Computed values

Compound, Space group, System, Functional, Remark, Result, experiment
Mo(110) on LiNbO3(11−20) (lithium niobate structure), -, -, r²SCAN+rVV10, this method failed a lab check: a work of adhesion's change between two substrates, interface separation energy 2.19 J/m²; work of adhesion W_ad (at most 2γ_metal) 2.19 J/m²; contact angle (CA) 111 deg, -
MgPd3In2, P-3m1, -, r²SCAN, -, free-carrier plasma energy without interband screening 7.60 eV; lowest plasmon energy 11.59 eV; localised surface plasmon Q factor (−ε_1/ε_2) for 633 nm light 2.5; total solar absorptance of an opaque surface 26 %; visible light transmittance of a 10 nm film 65 %; spectral width of the hyperbolic regime 0.00 eV, -
TiMn3, Cm, -, r²SCAN, -, mean atoms-in-molecules (AIM) charge on Ti 1.20 e; mean atoms-in-molecules (AIM) charge on Mn -0.40 e, -
ordered GaTe₀.₂₅Se₀.₅S₀.₂₅, Pm, -, r²SCAN+D3(BJ), doubtful, wavenumber of the lowest-lying optical phonon at the Brillouin zone centre (negative if imaginary) 56.88 cm^-1, -
ordered PdPbSe₀.₅S₀.₅, P2₁, 4:4 superlattice, rMS-RPBEl, doubtful: it includes the strain energy of another functional's geometry, heat of formation -0.3 eV/atom, -
rock-salt lead selenide, Fm3̄m, 4 GPa, HSE, -, average volume per atom 27 Å^3/atom, PbSe (Fm-3m) at ambient pressure: volume 28.71 Å³/atom (diffraction)
K₅La₄HO₈, P1̄, site: La1, "PBEsol, at the ground state's structure", -, estimated depth of the Ce³⁺ 5d level below the conduction band edge 0.99 eV, -
Zn₂OS, I4̄2d, -, HSE, -, "frequency of the highest optical mode at Γ calculated with the HSE06 hybrid functional, neglecting LO–TO splitting 474 cm^-1; maximum IR mode intensity calculated with HSE06 693 km/mol per formula unit; ΣI_IR/V (all modes, HSE06) 29.66 km/mol per Å³; relative contribution of the most intense peak to the total infrared intensity at the HSE06 level 38 %; HSE06 frequency of the most intense IR mode 287 cm^-1", -
La₄CoSnBi, Cmcm, -, r²SCAN, -, 400–700 nm absorption cross section per volume of a sphere in water in the small-particle limit 15 μm²/μm³; 700–1350 nm absorption cross section per volume of a sphere in water in the small-particle limit 5.8 μm²/μm³, -
ordered AlP₀.₅Sb₀.₅, P3m1, +3% [112̄0] uniaxial strain, GGA-PBEsol, doubtful: the gap is so narrow that the bands may be crossed or inverted, computed minimum direct band gap 0.072 eV, -
La₂Ru₃Ge₅, Ibam, holes, r²SCAN with spin–orbit coupling, "The undoped crystal's own electrons and holes change the coefficient by 10 μV/K or more up to 10²¹ per cm³ at 300 K, up to 10²¹ at 600 K and up to 10²¹ at 900 K, and the second set's often at heavier doping and lower temperature too. Those values hang on the overlap, and on giving electrons and holes the same relaxation time. HSE06 gives these bands no gap", S at carrier concentration 1e+18 cm⁻³ and T = 300 K 21 uV/K; S at carrier concentration 1e+19 cm⁻³ and T = 300 K 22 uV/K; S at carrier concentration 1e+20 cm⁻³ and T = 300 K 27 uV/K; S at carrier concentration 1e+21 cm⁻³ and T = 300 K 23 uV/K, -
Mg2GeSiN4, Pmn21, "N vacancy, site 2a at 0 0.64 0.65", r²SCAN with HSE06 band edges, further charges may be stable, double donor level (2+/+) above E_v 0.25 eV; double donor level (2+/+) below E_c 3.72 eV; donor level (+/0) above E_v 2.87 eV; donor level (+/0) below E_c 1.10 eV; acceptor level (0/−) above E_v 3.40 eV; acceptor level (0/−) below E_c 0.57 eV, -
rock-salt tin telluride, -, -, vdW-DF-cx, -, a-axis lattice constant 6.311 angstrom, "a = 6.313 Å (fcc, 298 K)"
MgAg6Cd, Fm-3m, -, r²SCAN, -, average volume per atom 18 Å^3/atom, -
Al₂GeTe, I4̄2d, -, r²SCAN+rVV10 and r²SCAN, signs depend on the cell's orientation, piezoelectric strain coefficient d14 4.4 pC/N; piezoelectric strain coefficient d36 4.5 pC/N, -
TlNiAsO₄, R3̄, -, r²SCAN+U, -, per-atom electron population of the occupied As(4s) states 0.5; VBM-referenced center of mass of the occupied As 4s partial DOS -8.78 eV; per-atom electron population of the occupied As(4p) states 1.2; VBM-referenced center of mass of the occupied As 4p partial DOS -4.99 eV; per-atom electron population of the occupied O(2p) states 5.0; VBM-referenced center of mass of the occupied O 2p partial DOS -2.74 eV, -
Ta₂W₃Mo₄, P3̄m1, -, BEEF-vdW, -, heat of formation -0.1 eV/atom, -
ordered Mg₀.₅Cd₀.₅Se(112̄0) slab, R3̄m, thickness t = 7.9 Å, DFT-LDA, -, surface electron affinity χ 4.9 eV, -
Ti4ZnGa3, Fmmm, -, r²SCAN, -, Drude plasma frequency 4.00 eV; RMS Fermi velocity 3.75 ×10⁵ m/s; bulk resistivity × electron mean free path 11.9 ×10⁻¹⁶ Ω m²; lowest free-carrier plasma energy 3.41 eV; largest principal plasma frequency 4.33 eV; resistivity–mean free path product along the best axis 10.3 ×10⁻¹⁶ Ω m², -
ordered Ge₀.₆Si₀.₄, I4₁/amd, "neutral interstitial H (Hᵢ), simulation box of 30 atoms", HSE, -, computed largest E_g near the Fermi energy 0.482 eV; computed E_LUMO − E_HOMO 0.000 eV, "Ge0.6Si0.4 (alloy, amorphous): optical gap 1.53 eV (film, hydrogenated (about 10 at.% H), E04 gap (absorption 10^4 cm-1), photothermal deflection spectroscopy)"
MgBeSn₂As₄, I4̄, "Mg on the Sn site (Mg_Sn), 2d position, fractional coordinates 0, 0.5, 0.75", r²SCAN+rVV10 with HSE06 band edges, further charges may be stable, double acceptor level (−/2−) above E_v 0.19 eV; double acceptor level (−/2−) below E_c 1.07 eV, -
C8H12N2O4, P-1, -, r²SCAN+rVV10 shifted to the HSE06 gap, -, "RI at 589 nm (vibration direction 45° from a) 1.60; refractive index at 589 nm in a direction 41° from the b axis 1.63; n (λ = 589 nm, E along another direction 45° from a) 1.70", -
ordered In₀.₅Al₀.₅S, I4/mcm, -, r²SCAN, -, average volume per atom 23 Å^3/atom, -
CuAg₄, C2/m, -, r²SCAN, -, average volume per atom 16 Å^3/atom, -
BaPd3Bi, Imma, -, r²SCAN+rVV10, -, DOS at the Fermi level 0.50 per eV per atom, -
V₂O₃F₃, Cm, -, r²SCAN+U+rVV10, -, bulk-to-shear modulus ratio 1.57; longitudinal speed of sound 5.48 km/s; transverse sound velocity 3.22 km/s; Debye velocity 3.57 km/s; Debye temperature T_D 470 K; minimum phonon thermal conductivity 1.3 W/m·K, -
rock-salt ZnO, Fm-3m, +1.5% biaxial strain in the (110) plane, GGA-PBEsol, -, "strain energy 3.242 meV atom⁻¹; average in-plane normal stress (+ tensile, − compressive) 4.370 GPa", -
Mg2CrTiN4, P2/m, -, r²SCAN, -, principal EFG component V_zz at the Cr site 3.85 ×10²¹ V/m²; EFG asymmetry parameter η at the Cr site 0.57; magnitude of the Cr quadrupole coupling constant 13.9 MHz; highest-frequency Cr NQR line 7.35 MHz; principal EFG component V_zz at the Ti site 1.48 ×10²¹ V/m²; EFG asymmetry parameter η at the Ti site 0.58, -
monoclinic GaAlO3, C2/m, -, r²SCAN+rVV10, -, bulk modulus B_0 197 GPa, -
AgCd(SO4)2, C2/m, -, r²SCAN, -, average volume per atom 13 Å^3/atom, -
alpha-ZnC₂O₄·2H₂O, -, -, r²SCAN+rVV10, -, mean phonon frequency ⟨ω⟩ for Zn atoms 169 cm^-1; mean phonon frequency ⟨ω⟩ for H atoms 1703 cm^-1; mean phonon frequency ⟨ω⟩ for C atoms 968 cm^-1; mean phonon frequency ⟨ω⟩ for O atoms 486 cm^-1, -
Hf₃SnC, Cmcm, -, r²SCAN, -, N(E_F) with SOC 0.43 per eV per atom, -